crystal, space group, case, theory, remark, result, lab value
ScPd14Au, P4/mmm, -, r2SCAN, -, energy above hull 8 meV/atom; cohesive energy 4.29 eV/atom; states at Fermi level 1.26 per eV per atom; unenhanced Sommerfeld coefficient 47.5 mJ/(mol K²); density 11.78 g/cm³; formation energy with spin-orbit coupling -0.243 eV/atom, -
Y8Sn5Bi, No. 82, -, r2SCAN, -, energy above hull 22 meV/atom; cohesive energy 4.58 eV/atom; states at Fermi level 0.65 per eV per atom; unenhanced Sommerfeld coefficient 21.6 mJ/(mol K²); density 6.22 g/cm³; formation energy with spin-orbit coupling -0.893 eV/atom, -
NdRuAsO, No. 129, -, PBEsol+DMFT, -, electronic heat capacity coefficient γ 2.720 mJ/(mol K²), -
LaPd3Se4, No. 223, -, "r2SCAN, harmonic, at constant volume", -, harmonic heat capacity at 298 K by r2SCAN 191.2 J/(mol K), -
Ni7Sn, P-6m2, -, PBEsol+DMFT, -, electronic heat capacity coefficient γ 100.48 mJ/(mol K²), -
NiSb3 with Ga substituted for 10 of the 24 Sb atoms, -, -, r2SCAN, it fails the test of stability, volume change on forming from the elements -1.11 %; heat of formation -0.1279 eV/atom; energy above competing phases 0.1419 eV/atom, -
Ca4Zn3, R-3m, -, r2SCAN, -, energy above hull 57 meV/atom; cohesive energy 1.98 eV/atom; states at Fermi level 0.52 per eV per atom; unenhanced Sommerfeld coefficient 8.54 mJ/(mol K²); density 3.05 g/cm³, -
MoPt2Cu, No. 123, -, r2SCAN, -, energy above hull 0.0 meV/atom; cohesive energy 5.53 eV/atom; states at Fermi level 0.52 per eV per atom; unenhanced Sommerfeld coefficient 4.96 mJ/(mol K²); density 15.98 g/cm³; formation energy with spin-orbit coupling -0.297 eV/atom, -
RuSn, No. 221, -, PBEsol, -, heat capacity at constant pressure at 300 K 48.58 J/(mol K); entropy at 298.15 K 68.10 J/(mol K), -
SrRhCoAs2(100) slab, No. 119, 3.9 Å thick, PBEsol+DMFT, -, electronic heat capacity coefficient γ 33.055 mJ/(mol K²), -
InSiO3, No. 162, -, "r2SCAN, harmonic, at constant volume", -, harmonic heat capacity at 298 K by r2SCAN 82.5 J/(mol K), -
Ba2YCu5S6, C2/m, -, r2SCAN, -, vibrational entropy (50 K) 63 J/(mol K); vibrational entropy (100 K) 181 J/(mol K); vibrational entropy (200 K) 367 J/(mol K); vibrational entropy (298 K) 494 J/(mol K); vibrational entropy (600 K) 729 J/(mol K); vibrational entropy (1000 K) 906 J/(mol K), -
Hf3Co4P4, No. 71, -, r2SCAN, -, energy above hull 71 meV/atom; cohesive energy 5.65 eV/atom; states at Fermi level 0.24 per eV per atom; unenhanced Sommerfeld coefficient 6.3 mJ/(mol K²); density 10.39 g/cm³; formation energy with spin-orbit coupling -0.961 eV/atom, -
ordered Hf0.25Zr0.75H2, No. 139, -, r2SCAN, -, mean linear thermal expansion coefficient at 300 K 5.585 10⁻⁶/K; mean Grüneisen parameter at 300 K 1.301; heat capacity at constant pressure at 300 K 29.892 J/(mol K); entropy at 298.15 K 35.49 J/(mol K), -
La2Mg5Zn12, No. 166, -, r2SCAN, -, energy above hull 32 meV/atom; cohesive energy 2.03 eV/atom; states at Fermi level 0.29 per eV per atom; unenhanced Sommerfeld coefficient 12.9 mJ/(mol K²); density 5.70 g/cm³, -
magnesium sulfate (MgSO4), No. 141, -, r2SCAN, -, lowest optical phonon at the zone centre (negative if imaginary) 109.5 cm⁻¹; mean linear thermal expansion coefficient at 300 K 14.24 10⁻⁶/K; thermal expansion coefficient across the c axis at 300 K 18.63 10⁻⁶/K; thermal expansion coefficient along the c axis at 300 K 5.451 10⁻⁶/K; mean Grüneisen parameter at 300 K 1.554; heat capacity at constant pressure at 300 K 98.34 J/(mol K), "MgSO4 (Cmcm): linear thermal expansion coefficient 12.5 10⁻⁶/K (300 K, neutron powder diffraction), linear thermal expansion coefficient 24.3 10⁻⁶/K (along c, 300 K, neutron powder diffraction); MgSO4 (phase not stated): heat capacity 23.06 cal/(mol K) (298 K)"